crystal	space group	system	functional	remark	result	measured
MgZnSnF6	P312	-	HSE06	-	electronic contribution to the dielectric constant 2.54; index of refraction (n) 1.59; birefringence 0.012; reflectivity below the band gap 0.052; αel 10.0 Å³ per formula unit	-
SnF4(001) covered by CuGaTe2(110)	-	-	r2SCAN+rVV10	-	ideal work of separation (W_sep) 0.306 J m⁻²; closest atomic contact across the interface 2.07 Å; interfacial dipole -2.33 eV	-
Fe2Ni3	C2/m	-	r2SCAN	-	largest atom-resolved magnetic moment 3.03 μB; magnetisation μ0M 1.67 T; spin polarization ratio at the Fermi energy (absolute value) 59 %; ferromagnetic stabilization energy relative to the lowest competing magnetic order 88 meV per magnetic atom	Fe0.4Ni0.6 (alloy, Fm-3m): saturation moment per atom = 1.5 μB (magnetisation)
Ba4OCl6	P63mc	at 300 K	r2SCAN+rVV10	-	κL ∥ a (within one 100 nm grain) 0.76 W/mK; phonon thermal conductivity in the b direction inside one 100 nm grain 0.76 W/mK; lattice thermal conductivity κL of an individual 100 nm crystallite along the c axis 0.73 W/mK	-
glassy Hf0.62Ta0.38O2.19	-	-	r2SCAN+rVV10	a learned potential made the glass	ε∞ 4.38; static permittivity εs 20.1	-
Ti6In2Si	P-62m	-	r2SCAN	-	Si 3p orbital occupancy per atom 3.2; occupied Si 3p band center relative to the Fermi level -3.11 eV	-
Ba(ClO3)2·H2O	C2/c	-	HSE06	-	theoretical direct band gap 7.13 eV; theoretical band gap with SOC 7.10 eV	-
Li15Si4	I-43d	-	HSE06	-	theoretical electronic band gap 0.00 eV	-
Ga4GeSb2Te	I-42m	Si on Ga's site, in the growth that favours it most	r2SCAN+rVV10 with HSE06 band edges	further charges may be stable	E_form at the VBM (q = +1) 0.67 eV; E_form at the VBM (q = -1) 2.44 eV	-
AcPdTaO6	P-31c	-	r2SCAN	-	r2SCAN band gap without spin-orbit coupling 2.17 eV	-
KNdS2	R-3m	nitrogen replacing sulfur, in the growth that favours it most	r2SCAN+rVV10 with HSE06 band edges	further charges may be stable	E_form at the VBM (q = +2) 0.24 eV; E_form at the VBM (q = +1) 1.16 eV; E_form at the VBM (q = 0) 2.04 eV; E_form at the VBM (q = -1) 2.97 eV	-
NiPt3	P4/nmm	-	PET-OMat-S (machine-learned potential)	-	atomic volume 14.4 Å³ per atom	-
ScV3O9	C2/c	holes in the valence band	r2SCAN + spin-orbit coupling	The holes are so heavy that they may hop rather than move in bands, which the calculation assumes	thermoelectric power (TEP) at room temperature with doping of 1e+18 per cubic centimetre 762 μV K⁻¹; thermoelectric power (TEP) at room temperature with doping of 1e+19 per cubic centimetre 563 μV K⁻¹; thermoelectric power (TEP) at room temperature with doping of 1e+20 per cubic centimetre 365 μV K⁻¹; thermoelectric power (TEP) at room temperature with doping of 1e+21 per cubic centimetre 163 μV K⁻¹	-
MgCd4Te5	R3m	chromium replacing magnesium	HSE06	-	donor level (0/1+) above Ev 0.01 eV; donor ionization energy (0/1+) 1.78 eV; acceptor ionization energy (1-/0) 1.42 eV; acceptor level (1-/0) below Ec 0.37 eV	-
clinopyroxene CoGeO3	-	(130) slab	r2SCAN	-	surface formation energy 1.06 J m⁻²	-
V2GaC	R3m	-	PBEsol	-	product of resistivity and electron mean free path, averaged over directions 12.72 10⁻¹⁶ Ω m²; basal-plane resistivity scaling figure of merit (ρ0λ) 9.501 10⁻¹⁶ Ω m²; ρ0λ along c 39.41 10⁻¹⁶ Ω m²; isotropic Poisson ratio (VRH) 0.210; polycrystalline P-wave velocity 7.510 km s⁻¹; transverse acoustic velocity vT in polycrystalline form 4.551 km s⁻¹	-
C11H10AgN3O3	P2/c	-	r2SCAN+rVV10	-	effective hole mass mh parallel to [10−1] 7.7 m0; hole effective mass along the b axis 9.1 m0; hole effective mass at 22° from the normal to the bc plane 40 m0	-
Pt2AlGe	Pmc21	-	PBEsol	doubtful: the cell and its end members may not have kept one structure	ΔE_mix vs. Pnma PtGe and Pnma PtAl -20.91 meV atom⁻¹	-
1T-HfSe2	P-3m1	+2% uniaxial strain along [0001]	PET-OMat-S+D3(BJ) (machine-learned potential)	-	atomic volume 24.7 Å³ per atom	-
LaYSiSe	R3m	-	WC	-	density of states within about 0.2 eV of the Fermi energy 0.294 states/eV per atom; mean Fermi velocity ⟨vF⟩ 3.494 10⁵ m/s	-
Ti(0001)/1L-MoSSe (Se side down) junction	-	-	r2SCAN+rVV10	-	rigid work of separation 1.84 J m⁻²; interlayer distance 2.32 Å; contact work function 4.64 eV; VL shift on addition of the two-dimensional layer 0.552 eV	-
TaNb2VN4	P-6m2	tungsten replacing vanadium, 1 in 4	MS-PBEl	-	density of states within about 0.4 eV of the Fermi energy 0.117 states/eV per atom	-
Nb2Se	P4/nmm	+1% biaxial strain in the (001) plane	rVV10	-	atomic volume 20.1 Å³ per atom	unstrained Nb2Se (C2/m): volume = 18.51 Å³/atom (diffraction)
Na2Ga2OSe3	C2	+1% uniaxial strain along [010], other dimensions held	PBEsol	-	lowest ω_opt(Γ) (< 0 if imaginary) 57.10 cm-1; direction-averaged optical dielectric constant 5.326; directionally averaged long-wavelength refractive index 2.308	-
glassy Si3N4	-	interstitial platinum, mean over sites	HSE06	this method failed its lab check in oxides; a learned potential made the glass	transition level (0/2+) above Ev 0.88 eV; transition level (0/2+) below Ec 3.33 eV	-
TiH2 on GaN(000-1)	-	-	r2SCAN	-	interfacial energy -1.75 J m⁻²	-
Cr2PdC	R3m	-	r2SCAN	-	magnetic transition temperature (MFA) 894 K; paramagnetic Curie temperature θp -672 K; magnon energy bandwidth 272 meV	-
WFe4Pd	F-43m	-	r2SCAN	-	R(450 nm) 54 %; R(550 nm) 57 %; R(633 nm) 61 %; R(650 nm) 61 %	-
TaW2Mo	F-43m	-	PET-OMAD-S (machine-learned potential)	-	bulk elastic modulus 260 GPa	-
I-type YbIr2Si2	-	-	r2SCAN	-	real part of the relative permittivity at 633 nm 0.66; ε″(633 nm) 13	-
langasite-type Ba3Ga3TaSi2O14	-	-	r2SCAN, from the elastic constants	-	compressional wave speed in the polycrystal 5.51 km s⁻¹; vt (polycrystal) 2.99 km s⁻¹; θD from the elastic constants Cij 408 K	-
MnTiO4	Cmmm	-	r2SCAN+U	-	αV/3 (r2SCAN+U, full QHA, 300 K) 5.9 ppm/°C; fraction of the positive contribution to thermal expansion canceled by modes with negative Grüneisen parameters at room temperature (r2SCAN+U) 2 %; phonon thermal conductivity over coefficient of linear thermal expansion (κph/α) at room temperature from r2SCAN+U 3.92 MW/m	-